Reported measurements

TiBrN (Pmmn, Z = 2, diffraction) by measurement -> volume of the unit cell 109.6 Å³
Sc (hcp, P63/mmc, 2 atoms per cell, 293 K) by measurement -> volume of the unit cell 49.9 Å³
NiZr2 (cubic, Fd-3m, Z = 32, rapidly quenched by melt spinning, X-ray diffraction) by measurement -> volume of the unit cell 1847 Å³
C12H6BN2S2 (P-1, 46 atoms per cell, 173 K, diffraction) by measurement -> volume of the unit cell 582 Å³
ThCu6 (Pnma, 28 atoms per cell, diffraction) by measurement -> volume of the unit cell 416.5 Å³
Mo6Fe7 (D8_5, R-3m, hexagonal axes, 39 atoms per cell) by measurement -> volume of the unit cell 503.5 Å³
CeCO3F (bastnäsite, P-62c, Z = 6) by measurement -> volume of the unit cell 434.2 Å³
EuS (NaCl type, Fm-3m, Z = 4) by measurement -> volume of the unit cell 210.6 Å³
AgAsSe2 (R-3m, hexagonal axes, Z = 3, diffraction) by measurement -> volume of the unit cell 270.5 Å³
Ga2SbTe4Cl7 (P21/c, 56 atoms per cell, 123 K, diffraction) by measurement -> volume of the unit cell 1730 Å³
B2Os (Pmmn, 6 atoms per cell, diffraction) by measurement -> volume of the unit cell 54.83 Å³
MgPb2TeO6 (cubic, Fm-3m, 40 atoms per cell, 350 K) by measurement -> volume of the unit cell 511.5 Å³